When AgO (P21/c) is measured, the density is 7.44 g/cm³ (293 K). We ran r²SCAN on monoclinic AgO and found that its crystallographic density D$_x$ is 7.60 g/cc, its energy relative to competing phases is -36 meV atom⁻¹ and its cohesive energy is 3.01 eV atom⁻¹.
When Cu$_4$SI$_2$ (C2) is calculated with r²SCAN+D4, the computed band gap is 1.06 eV.
We ran PBE0@PBE on scheelite-type NaO$_4$I and found that its computed min. direct gap is 4.694 eV.
When layered LiRhO$_2$ (R-3m) (under uniaxial strain of +0.8% in the [11-20] direction) is calculated with PET-OMat-S (machine-learned potential) (remark: without LO-TO splitting), the highest Γ-point phonon frequency is 494 cm-1.
When Zn$_5$Al (Cmmm) is calculated with r²SCAN, the total magnetic moment per atom is 0.00 μ_B/atom.
Experiment gives Na2MoO4 (Fd-3m) a density of 3.6 g/cm³ (cubic, H1_1 type). We ran r²SCAN on Na$_2$MoO$_4$ (Fd-3m) and found that its crystallographic density D$_x$ is 3.67 g/cc, its energy relative to competing phases is -103 meV atom⁻¹ and its cohesive energy is 4.97 eV atom⁻¹.
We ran HSE on α-NaOH (Cmcm) and found that its computed minimum direct band gap is 4.92 eV.
When CsK2Cu2Cl7 (Ccce) (double counting: following, kelvin: 600) is calculated with PBEsol+DMFT at 600 K, paramagnetic, the band gap of the paramagnetic state from DMFT is 0.0 eV, the correlation-induced mass enhancement calculated with DMFT is 1.1, the linear specific-heat coefficient γ (DMFT, per f.u.) is 6.4 mJ/(mol K²), the largest long-lived local moment along one axis in paramagnetic DMFT is 0.1 μ_B and the highest DMFT-calculated instantaneous local moment along the quantization axis is 0.53 μ_B.
We ran GGA-PBEsol on A7 Sb (under biaxial strain of -2% in the (0001) plane) (remark: doubtful) and found that its direction-averaged Drude plasma frequency is 2.893 eV, its intraband plasma energy for polarisation parallel to the basal plane is 2.896 eV, its (ρλ)_avg over directions is 46.02 10⁻¹⁶ Ω m² and its basal-plane ρλ is 49.38 10⁻¹⁶ Ω m².
We ran r²SCAN on KAuSb (Cmcm) and found that its total magnetic moment per atom is 0.00 μ_B/atom.
We ran HSE on CsTlHfF$_6$ (P3m1) and found that its computed minimum direct band gap is 7.29 eV.
When DySBr (Pmmn) is calculated with r²SCAN+D4, the ΔE$_f$ is -2.31 eV atom⁻¹.
Measurements on KCaCl3 (orthorhombic, Pnma) find a formation enthalpy of -1244.3 kJ/mol (298 K). We ran HSE on KCaCl$_3$ (Pm-3m) and found that its ΔE$_f$ is -2.36 eV atom⁻¹.
We ran r²SCAN+U on LiNbO3-type FeScO$_3$ and found that its computed band gap is 2.97 eV.
In experiments on unstrained In2O3 (Ia-3), the electron mass is 0.3 m_e (density-of-states). When bixbyite In$_2$O$_3$ (Ia-3) (under biaxial strain of -3% in the (001) plane, other dimensions fixed) is calculated with GGA-PBEsol, the CBM effective mass is 0.19 m_0.
When DyCuS$_2$ (R-3m) is calculated with rev-vdW-DF2, the crystallographic density D$_x$ is 6.42 g/cc.
We ran r²SCAN+rVV10 on V$_2$CCl$_2$ (P-3m1) and found that its max. atomic moment is 0.61 μ_B, its magnetic polarization J is 0.00 T, its Fermi-level spin polarization magnitude is 0.0 % and its min(E$_{non}$-FM) − E$_{FM}$ is -5 meV per magnetic atom.
When K2NiAs2 (Cmcm) is calculated with r²SCAN, the ε$_∞$ is 8.24.
In the lab, NaFeO2 (R-3m) shows a saturation moment per atom of 1.25 μB (in a saturating field, pulsed-field magnetization to 25 T). We ran r²SCAN+U+rVV10 on alpha-NaFeO2 (R-3m) and found that its total magnetic moment per atom is 0.00 μ_B/atom.
When Tl$_2$CdCl$_4$ (I4/mmm) is calculated with HSE06@PBE, the computed band gap is 3.90 eV.
We ran GGA-PBE on SiO(SO$_4$) (C2/c) and found that its crystallographic density D$_x$ is 3.17 g/cc, its energy relative to competing phases is 111 meV atom⁻¹ and its cohesive energy is 5.00 eV atom⁻¹.
We ran r²SCAN on LaCo$_2$B$_2$ (I4/mmm) and found that its r2SCAN electron-phonon resistivity at 300 K in the lowest-resistivity direction is 19.00 uOhm cm, its ratio of the largest to the smallest principal resistivity calculated with r2SCAN is 1.39, its r2SCAN electron-phonon resistivity at 77 K in the Ziman approximation is 2.92 uOhm cm, its r2SCAN relative temperature coefficient of the electron-phonon resistivity, d(ln ρ)/dT, at 300 K is 0.42 % per K, its electron transport lifetime τ$_{tr}$ at 300 K (Drude model, r2SCAN) is 14.4 fs and its Drude plasma frequency calculated with r2SCAN is 3.82 eV.
We ran r²SCAN+rVV10 on TlCuThTeSe$_2$ (Cmcm) and found that its crystallographic density D$_x$ is 7.39 g/cc, its energy relative to competing phases is 37 meV atom⁻¹ and its cohesive energy is 4.55 eV atom⁻¹.
When a 2D slab of InSe (two monolayers stacked with a 180° twist, selenium above indium) is calculated with PET-MAD-S 1.6+D3(BJ) (machine-learned potential), the interlayer binding energy of the bilayer is 0.293 J m-2.